{"compound": "Lu6Zn4CdSi", "space_group": "Cmmm, no. 65", "method": "BEEF-vdW", "remark": "doubtful: it includes the strain energy of another functional's geometry", "enthalpy of formation [eV per atom]": -0.3}
{"compound": "BaSm2PtO5", "space_group": "P4/mbm", "system": "at 600 K", "method": "r2SCAN", "frequency at which the normalised accumulated lattice thermal conductivity reaches 50% [cm^-1]": 63, "frequency at which the normalised accumulated lattice thermal conductivity reaches 90% [cm^-1]": 383}
{"compound": "MgZr3As", "space_group": "Pm-3m", "method": "PBEsol", "K0 [GPa]": 92}
{"compound": "BiAsSe3", "space_group": "P21/m, no. 11", "system": "electron transport", "method": "HSE06 with spin–orbit coupling", "(S²σ/τ)_max at T = 300 K [×10¹⁰ W/(m K² s)]": 5.7, "(S²σ/τ)_max at T = 600 K [×10¹⁰ W/(m K² s)]": 14, "(S²σ/τ)_max at T = 900 K [×10¹⁰ W/(m K² s)]": 23}
{"compound": "Sr2ZrPbO6", "space_group": "P21/c, no. 14", "method": "rSCAN", "remark": "doubtful: it includes the strain energy of another functional's geometry", "enthalpy of mixing ΔH_mix from the Pnma end members SrZrO3 and SrPbO3 [meV per atom]": 0.294}
{"compound": "Si0.5Ge0.5 on Ge(001) with a substitutional P impurity (Ge or Si site) at the interface", "system": "0.78×10¹⁴/cm²", "method": "r2SCAN", "remark": "the alloy is an ordered stand-in", "energy change on moving the impurity from bulk germanium to the interface [eV]": -0.15, "energy of segregation to the interface from within Si0.5Ge0.5 [eV]": 0.08}
{"compound": "Ga2GeO5", "space_group": "Cmcm, no. 63", "system": "magnesium substituting for gallium (MgGa)", "method": "r2SCAN with HSE06 band edges", "remark": "further charges may be stable", "E(0/-) - E_VBM [eV]": 1.39, "E_CBM - E(0/-) [eV]": 3.16}
{"compound": "BaRh2Zn3", "space_group": "Cmcm, no. 63", "method": "anisotropic Eliashberg theory in r2SCAN", "anisotropic Eliashberg Tc with the r2SCAN functional (incl. SOC correction, if any) [K]": 0.3}
{"compound": "BaAgSb", "space_group": "I41md, no. 109", "method": "r2SCAN+rVV10", "mean Bader basin volume V_Bader of Ba [Å3]": 28.9, "mean Bader basin volume V_Bader of Ag [Å3]": 27.3, "mean Bader basin volume V_Bader of Sb [Å3]": 38.2}
{"compound": "SiO2", "space_group": "I-42d, no. 122", "method": "LDA", "V/N [A^3/atom]": 15, "experimental value": "SiO2 (P3221): volume = 12.56 Å³/atom (diffraction)"}
{"compound": "SmAsO4", "space_group": "I41/amd, no. 141", "method": "r2SCAN", "electronic contribution to the dielectric constant": 3.36, "lattice contribution to the permittivity ε_latt": 5.73, "refr. index": 1.83, "birefringence": 0.112, "sub-bandgap reflectance": 0.086, "electronic polarizability [Å³ per formula unit]": 8.70}
{"compound": "Y2Ir5GaB2", "space_group": "P4/mbm, no. 127", "method": "r2SCAN", "K0 [GPa]": 219}
{"compound": "Ba3Cu4Sb4", "space_group": "C2/m, no. 12", "method": "anisotropic Eliashberg theory in r2SCAN", "anisotropic Migdal–Eliashberg critical temperature Tc calculated with r²SCAN [K]": 0.3}
{"compound": "RbVO(P2O7)", "space_group": "P21/c, no. 14", "method": "r2SCAN", "energy above the convex hull [meV per atom]": 0.0, "cohesive energy Ec [eV per atom]": 5.36, "ρ_calc [g/cm3]": 3.06}
{"compound": "distorted infinite-layer CaFeO2", "method": "r2SCAN+U", "enthalpy of formation [eV per atom]": -2.4}
{"compound": "Sr3LaFe4C4", "space_group": "I4mm, no. 107", "method": "HISS", "near-Fermi-level density of states (DOS, window half-width ≈ 0.4 eV) [states/eV per atom]": 0.365}